Calculated properties

We ran PBE0@PBE on HfGeO4 [Cmmm] and found that its theoretical E<sub>g</sub>^dir is 3.974 eV.

When the (010) surface of O<sub>5</sub>TaV [P2<sub>1</sub>/m, #11] (film 5.6 angstroms in thickness) is calculated with r²SCAN+rVV10, the theoretical E<sub>g</sub>^dir is 2.607 eV.

We ran PBEsol0 on LaLiO<sub>6</sub>Ti<sub>2</sub> [I-42m, #121] (external pressure of 9 GPa) and found that its theoretical E<sub>g</sub>^dir is 4.444 eV.

We ran HSE06@PBE on Ge<sub>3</sub>N<sub>8</sub>Si<sub>2</sub>Sn [Imm2, #44] ((001) plane strained biaxially by +2%) and found that its theoretical E<sub>g</sub>^dir is 3.187 eV.

When pyrite FeS<sub>2</sub> is calculated with HSEsol, the theoretical E<sub>g</sub>^dir is 1.792 eV.

We ran LDA on CdS<sub>2</sub>Zn [P-4m2, #115] and found that its theoretical E<sub>g</sub>^dir is 1.163 eV.

We ran LDA on diamond cubic Si (external pressure of 1.5 GPa) and found that its theoretical E<sub>g</sub>^dir is 2.534 eV. In the lab, Si (Fd-3m) at ambient pressure shows a smallest direct gap of 3.4 eV (298 K, at Γ).

We ran HSE06 on AgLa<sub>3</sub>S<sub>7</sub>Si [P6<sub>3</sub>, #173] (-1.5% axial strain in the [0001] direction) and found that its theoretical E<sub>g</sub>^dir is 2.950 eV.

When cubic perovskite CsCdF3 [Pm-3m] is calculated with GW (G0W0 from PBE), the theoretical E<sub>g</sub>^dir is 7.435 eV.

We ran HSEsol on Al<sub>2</sub>AsP [P-4m2, #115] (under biaxial strain of +4.5% in the (001) plane, other dimensions fixed) and found that its theoretical E<sub>g</sub>^dir is 1.947 eV.

When Sc3GaN4 [P4/mmm] (+2.4% shear strain between [100] and [001]) is calculated with PBE0, the theoretical E<sub>g</sub>^dir is 1.919 eV.

We ran GW (G0W0 from PBEsol) on KTe<sub>2</sub>Y [R-3m, #166] and found that its theoretical E<sub>g</sub>^dir is 3.215 eV.

When zinc-blende CdTe is calculated with BLYP, the theoretical E<sub>g</sub>^dir is 0.391 eV. Measurements on it find a band gap of 1.5 eV (zinc blende).

We ran LDA on AgCsO [I4/mmm, #139] (initial space group I4/mmm) and found that its theoretical E<sub>g</sub>^dir is 1.423 eV.

When Be<sub>2</sub>STe<sub>3</sub>Zn<sub>2</sub> [Cm, #8] ((001) plane strained biaxially by +1%) is calculated with PW91, the theoretical E<sub>g</sub>^dir is 1.342 eV.

We ran PBE+D3 on the (11-20) surface of AlH<sub>3</sub> [R-3c, #167] (film 6.7 angstroms in thickness) and found that its theoretical E<sub>g</sub>^dir is 2.576 eV. As measured, bulk AlH3 (R-3c) has an optical gap of 3.72 eV (powder, UV-vis diffuse reflectance absorption edge).